Simulation summary

Ba6As2IBr3 (C2/m, No. 12)
functional: r2SCAN+rVV10
volume: 38 Å³/atom

Li5NpO6 (C2/m)
functional: r2SCAN meta-GGA
average Bader volume per Li atom: 3.0 Å³
average Bader volume per Np atom: 12.8 Å³
average Bader volume per O atom: 14.3 Å³

CH10AlFN2O6P2 (Cmcm), O vacancy, site 16h at 0.08 0.16 0.57
functional: HSE06 hybrid DFT
remark: further charges may be stable
charge-state transition level (2+/+) referenced to the VBM: 1.73 eV
charge-state transition level (2+/+) under the CBM: 5.60 eV
charge-state transition level (+/0) referenced to the VBM: 2.76 eV
charge-state transition level (+/0) under the CBM: 4.58 eV

AcAu2Cd4 (P4_2/mnm, No. 136)
functional: r2SCAN meta-GGA
bulk modulus B0: 73 GPa

NbHTeSe (R3m, No. 160)
functional: r2SCAN+rVV10
principal EFG component Vzz at the Nb site: -2.73 ×10²¹ V/m²
quadrupole asymmetry parameter for niobium: 0.00
Nb quadrupolar coupling magnitude: 21.1 MHz
highest NQR transition frequency for Nb: 3.52 MHz
principal EFG component Vzz at the H site: -0.60 ×10²¹ V/m²
quadrupole asymmetry parameter for hydrogen: 0.00

VTi3S4Te4 (P3m1, No. 156), on the lattice of VSn3S4Te4
functional: HSE06 hybrid DFT
largest atomic spin magnetic moment: 1.958 μB

Y2Co3Al (R-3m, No. 166)
functional: r2SCAN + SOC
spin part of the magnetisation: 0.46 T

MnCo5Zn2 (I4/mmm)
functional: r2SCAN meta-GGA
volume: 12 Å³/atom

C5H10Cl3MoO2 (P-1, No. 2)
functional: r2SCAN+rVV10
depth of the other spin channel's band edge below the valence band maximum: 1.43 eV
energy of the other spin channel's band edge above the conduction band minimum: 0.19 eV

MgHg2Te3 (Cmc2_1, No. 36)
functional: r2SCAN+rVV10 and r2SCAN
main Raman peak position: 98 cm-1
area fraction of the most intense Raman line in per cent: 30
Raman efficiency of the strongest peak: 730 ×10⁻⁹ per cm per sr
total Raman scattering efficiency: 2400 ×10⁻⁹ per cm per sr
average electronic permittivity εel: 8.76

α-Bi2Ti4O11, (20-1) surface, terminated by O (out of BiTiO2), with BiTiO (out of BiTiO2) and O beneath, from the bulk band edges
functional: r2SCAN meta-GGA
surface electron affinity (EA): 3.7 eV

SeO2 (P4_2/mbc, No. 135), no spin
functional: r2SCAN+rVV10
volume: 14 Å³/atom
experimental value: SeO2 (P42/mbc): volume 14.58 Å³/atom (139 K, diffraction)

Ra2HfSe4 (I4/mmm)
functional: r2SCAN + SOC
r2SCAN band gap with spin-orbit coupling: 0.84 eV

Ta3GeB2 (P6_3/mmc, No. 194)
functional: r2SCAN meta-GGA
D(EF): 0.38 per eV per atom

Y6Al2C, (111) film, about 11 Å thick (on the ordered crystal's own axes), with Ga for the outermost Al
functional: HSE06 hybrid DFT
theoretical band-gap energy: 0.0 eV

Ca6Co3FeO12 (C2, No. 5)
functional: r2SCAN+U
bulk modulus B0: 145 GPa